optB86b-vdW gives Laves phase CsBi2 in Fd-3m a lattice constant a of 9.683 Å. In experiments on CsBi2 (Fd-3m), a = 9.746 Å (C15).

GGA-PBEsol gives stannite Cu2ZnGeSe4 in I-42m a lattice constant a of 5.558 Å and a lattice constant c of 11.081 Å. When Cu2ZnGeSe4 (I-42m) is measured, a = 5.606 Å (reported as stannite, Cu/Zn disorder likely, X-ray diffraction).

HSE06 predicts that cubic yttrium carbide Y4C3 in No. 220 (pressurized to 4.5 GPa) has a lattice constant a of 7.731 Å, a density of 5.630 g/cm³, a mean distance to the nearest neighbour of 2.410 Å, a shortest distance from Y to its first shell of neighbours of 2.410 Å, a longest distance from Y to its first shell of neighbours of 2.410 Å and a change in volume of -4.669 %.

r²SCAN predicts that tetragonal Ge2La2N2PdPt in No. 115 (uniaxially strained by +1.6% along [110]) has a lattice constant a of 4.028 Å, a lattice constant c of 8.740 Å, a density of 8.812 g/cm³, a mean distance to the nearest neighbour of 2.150 Å, a shortest distance from Ge to its first shell of neighbours of 1.885 Å and a longest distance from Ge to its first shell of neighbours of 1.885 Å.

r²SCAN gives trigonal magnesium lead tin sulfide MgPb3Sn2S6 in No. 156 (biaxially strained by -0.5% in the (0001) plane) a lattice constant a of 4.063 Å, a lattice constant c of 20.39 Å, a density of 6.128 g/cm³, a mean distance to the nearest neighbour of 2.867 Å, a shortest distance from S to its first shell of neighbours of 2.711 Å and a longest distance from S to its first shell of neighbours of 2.989 Å.

HSE06 predicts that monoclinic francium silver copper selenide FrAg2CuSe2 in No. 12 has a lattice constant a of 9.890 Å, a lattice constant b of 6.065 Å, a lattice constant c of 7.054 Å, a density of 5.184 g/cm³, a mean distance to the nearest neighbour of 2.617 Å and a β of the conventional cell of 91.13 °.

GGA-PBEsol predicts that α-cristobalite GeO2 has a lattice constant a of 4.983 Å, a lattice constant c of 7.190 Å, a density of 3.893 g/cm³, a mean distance to the nearest neighbour of 1.754 Å, a shortest distance from O to its first shell of neighbours of 1.754 Å and a longest distance from O to its first shell of neighbours of 1.758 Å. Measurements on it find a = 4.99, c = 7.06 Å (α-cristobalite type). Measurements on GeO2 (rutile structure, P42/mnm) find a density of 6.279 g/cm³ (298 K).

HSE06 predicts that tetragonal Ag2AsInTe4 in No. 82 has a lattice constant a of 6.527 Å, a lattice constant c of 12.79 Å, a density of 5.583 g/cm³ and a mean distance to the nearest neighbour of 2.802 Å.

r²SCAN gives a Pt dopant on an Ir site (Pt_Ir) (site 1 of 3) in orthorhombic calcium iridium indium germanide Ca2Ir4InGe3 in No. 21 (1 of 12 replaced) a lattice constant a of 5.924 Å, a lattice constant b of 5.925 Å, a lattice constant c of 10.66 Å, a mean distance from the doped site to its 4 nearest neighbours of 2.534 Å and a change in volume per atom of 0.169 %.

r2SCAN+D3 gives delafossite CuInO2 a lattice constant a of 3.292 Å and a lattice constant c of 17.301 Å. Measurements on it find a = 3.29, c = 17.39 Å (3-layer polytype, powder).

HSE06 gives Ba3HfZrTiO9 in P3m1 (+1% biaxial strain in the (0001) plane) a lattice constant a of 5.871 Å, a lattice constant c of 7.081 Å, a density of 6.862 g/cm³, a mean distance to the nearest neighbour of 2.205 Å, a shortest distance from Ti to its first shell of neighbours of 1.992 Å and a longest distance from Ti to its first shell of neighbours of 1.997 Å.

r2SCAN+D3(BJ) gives trigonal ordered ZrS1.75Se0.25 in No. 156 a lattice constant a of 3.684 Å and a lattice constant c of 23.53 Å.